First-principles data

HoVO4 (I41/amd) was studied in HSE (remark: 4f levels left out), where its theoretical least direct gap equals 4.49 eV. Experiment gives HoVO4 (I41/amd) a band gap of 3.79 eV (optical absorption). Within HSE, cubic Ca$_{4}$As$_{2}$Te (Fd$\bar{3}$m) is found to have a theoretical least direct gap of 2.08 eV, a theoretical band gap with spin-orbit coupling of 2.03 eV and a theoretical least direct gap with spin-orbit coupling of 2.03 eV.